First-principles data

crystal; space group; system; theory; remark; result; measured
TlYGeCl6; P312; -; r2SCAN+rVV10; -; E(VB) − E(VB−1) 1.16 eV; -
amorphous SiO2-Al2O3-P2O5 (molar ratio 78:15.2:6.7); -; -; r2SCAN+rVV10; a learned potential made the glass; "harmonic vibrational heat capacity per unit mass at 100 K 0.266 J/(g K); harmonic vibrational heat capacity per unit mass at 150 K 0.418 J/(g K); harmonic vibrational heat capacity per unit mass at 200 K 0.547 J/(g K); harmonic vibrational heat capacity per unit mass at 250 K 0.654 J/(g K); harmonic vibrational heat capacity per unit mass at 300 K 0.745 J/(g K); harmonic vibrational heat capacity per unit mass at 400 K 0.881 J/(g K)"; -
sapphire (aluminum oxide); -; hafnium substitutional on aluminum paired with a hafnium substitutional on aluminum; HSE06; -; "Eb (isolated defects minus complex) for (Hf_Al-Hf_Al)²⁺ from Hf_Al⁺ + Hf_Al⁺ -0.36 eV; Eb (isolated defects minus complex) for (Hf_Al-Hf_Al)⁺ from Hf_Al⁰ + Hf_Al⁺ 1.02 eV; Eb (isolated defects minus complex) for (Hf_Al-Hf_Al)⁰ from Hf_Al⁰ + Hf_Al⁰ 1.72 eV; Eb (isolated defects minus complex) for (Hf_Al-Hf_Al)⁻ from Hf_Al⁻ + Hf_Al⁰ 2.14 eV; Eb (isolated defects minus complex) for (Hf_Al-Hf_Al)²⁻ from Hf_Al⁻ + Hf_Al⁻ 1.81 eV"; -
rhombohedral HgIn (10-14) on a tetragonal ZnIn2Se4 (100) substrate; -; -; r2SCAN+rVV10; this method failed a lab check: work of separation; ideal work of separation (W_sep) 0.76 J m⁻²; -
Sc3TiCo2; Cmcm; -; r2SCAN; -; "maximum ρλ over the transport axes 23.6 ×10⁻¹⁶ Ω m²; current spin polarisation P -25 %"; -
NiIr7; Fm-3m; -; r2SCAN; -; formation energy 0.01 eV/atom; -
Mo2C on top of BeTe (001); -; -; r2SCAN with HSE06 band edges; "this method failed a lab check: a barrier's change between two contacts on one III–V crystal; this method failed a lab check: a barrier's change between two nitrides or other such compounds on Si or Ge"; "electron injection barrier 1.89 eV; hole injection barrier 0.518 eV"; -
BaMg2(PO4)2(01-15) surface; R-3; outermost layer O, subsurface O, from the bulk band edges; r2SCAN; -; surface electron affinity 1.47 eV; -
BaGa2Te4; Cccm; at 300 K; r2SCAN+rVV10; -; "cubic-to-harmonic force ratio in percent at classical thermal displacements 20; 4ph percentage of the scattering rate of heat-carrying modes 8; coherence contribution to lattice thermal conductivity in percent 4"; -
V6MnFe5; Immm; -; r2SCAN; -; "mean Bader atomic volume of vanadium 11.0 Å^3; mean Bader atomic volume of manganese 14.6 Å^3; mean Bader atomic volume of iron 14.9 Å^3"; -
cubic CdS (110) on a tetragonal Bi2O2Te (103) substrate; -; -; r2SCAN+rVV10; -; "ideal work of separation (W_sep) 0.605 J m⁻²; minimum distance across the interface d_min 2.22 angstrom; interface dipole barrier 0.862 eV"; -
junction between Y0.5Bi0.5ScO3 and SrTiO3, (001) orientation, at the in-plane lattice constant of BiAl0.75Y0.25O3; -; -; a dielectric-dependent hybrid + spin-orbit coupling; this method failed a lab check: barrier for electrons; conduction band offset Ec(SrTiO3) − Ec(Y0.5Bi0.5ScO3) -1.721 eV; -
CdZn5S4Se2; P3m1; [0001]–[11-20] shear strain: +4.5%; r2SCAN; -; calculated VBM–CBM gap 1.89 eV; -
GaSiTe3; C2/m; -; GW (G0W0 from r2SCAN); -; calculated VBM–CBM gap 0.81 eV; -
ZnAl; R-3m; -; r2SCAN; -; "electron–phonon coupling constant λ 0.43; partial λ of the lowest three phonon branches relative to λ_tot 30 %; superconducting transition temperature 0.49 K; superconducting critical temperature Tc (anisotropic calculation) 0.51 K; McMillan Tc 0.61 K; Allen-Dynes superconducting critical temperature 0.62 K"; -
rhombohedral LAO; R-3c; lanthanum vacancy; r2SCAN with HSE06 band edges; -; "unpaired-electron count n_unp at a net charge of -2 1; unpaired-electron count n_unp at a net charge of -3 0.00"; -
tetragonal CsO2; I4/mmm; -; rVV10; -; "cell parameter a 4.346 angstrom; cell length c 7.225 angstrom"; a = 4.477, c = 7.35 Å (diffraction)
SrCa2Au; Pnma; -; r2SCAN; elastically unstable; calculated density 4.30 g cm⁻³; -
W2AlNi; Pmm2; -; HISS; -; calculated VBM–CBM gap 0.00 eV; -
Ag6TaVS8; P-4m2; -; r2SCAN+rVV10; -; "hole effective mass in the ab plane 0.85 m_e; m*h,∥c 0.76 m_e"; -
cubic CuBr (110) on a tetragonal Si3Ge (112) [diamond structure (110)] substrate; -; -; r2SCAN+rVV10 with HSE06 band edges; not checked against measurements; "valence band offset Ev(CuBr) − Ev(Si3Ge) -0.83 eV; conduction band offset Ec(CuBr) − Ec(Si3Ge) 0.54 eV"; -
Mg6SnSiNF; F-43m; -; r2SCAN; -; volume per atom 16.4 Å3/atom; -
Sc2Fe2CP2; C2/m; -; r2SCAN; -; incompressibility 116 GPa; -
C10H2Ag4O8; P21/c; -; r2SCAN+rVV10; -; C46 4.1 GPa; -